First-principles data

We ran r2SCAN on IrGa (#62) and found that its E_form is -0.35 eV per atom. Experiment gives IrGa (Pm-3m) a formation enthalpy of -86.6 kJ/mol, or -0.4488 eV/atom (298 K, direct synthesis calorimetry).
When the (11-20) surface of Cd3ZnS4 (R3m) (6.0 Å film) is calculated with HSE06, the mean nearest-neighbour distance is 2.414 Å, the vertical distance between the film's topmost and bottommost nuclei is 4.434 Å and the minimum atomic pair distance r_min is 2.263 Å.
When LaPd6Sn4 (#187) is calculated with r2SCAN, the mass density is 9.68 g/cm^3, the formation energy with respect to competing phases is 15 meV atom⁻¹, the cohesive energy per atom is 4.44 eV per atom and the DOS(EF) is 0.52 per eV per atom.
We ran r2SCAN+rVV10 on Be2BrCl3 (#8) and found that its absolute value of eQV_zz/h at the bromine nucleus is 164 MHz and its highest Br NQR frequency is 82.9 MHz.
We ran r2SCAN on AgCuO2 (#14) and found that its volume per atom is 11.6 Å³/atom. Experiment gives it a volume of 11.88 Å³/atom (diffraction).
When Mg3NbO4 (Cmmm) is calculated with SevenNet-0 (machine-learned potential), the maximum phonon frequency at Γ (simulation cell) is 567.9 cm^-1.
When Mg3Sc4Hf (P4/mmm) is calculated with PBEsol, the electronic DOS in a window of about ±0.2 eV centered on the Fermi energy is 1.168 states/eV per atom, the G_VRH is 32.21 GPa, the VRH Young's modulus is 81.09 GPa, the c11 is 106.0 GPa, the c12 is 16.80 GPa and the c13 is 47.00 GPa.
We ran rVV10 on SrCdAsI (R-3m) and found that its volume per atom is 33.1 Å³/atom.
When the (101) surface of LiSc2GaO (P4/mmm) is calculated with r2SCAN, the surface energy is 1.44 J/m2.
We ran r2SCAN on Sc2Ni2Be (#15) and found that its absorption cross section per unit volume of a small sphere in water from 400 to 700 nm is 18 μm²/μm³ and its absorption cross section per unit volume of a small sphere in water from 700 to 1350 nm is 4.8 μm²/μm³.
We ran AM05 on V substituting for Ta (site 2 of 2) in Ta3N5 (Cmcm) (1 in 18) (remark: doubtful: it includes the strain energy of another functional's geometry) and found that its energy of substitution is 1.49 eV.
We ran HSE06 + SOC on conduction electrons in CaMgP2Se6 (#146) and found that its Seebeck coefficient at 600 K and a carrier concentration of 1e+18 cm⁻³ is -655 uV/K, its Seebeck coefficient at 600 K and a carrier concentration of 1e+19 cm⁻³ is -457 uV/K, its Seebeck coefficient at 600 K and a carrier concentration of 1e+20 cm⁻³ is -259 uV/K and its Seebeck coefficient at 600 K and a carrier concentration of 1e+21 cm⁻³ is -74 uV/K.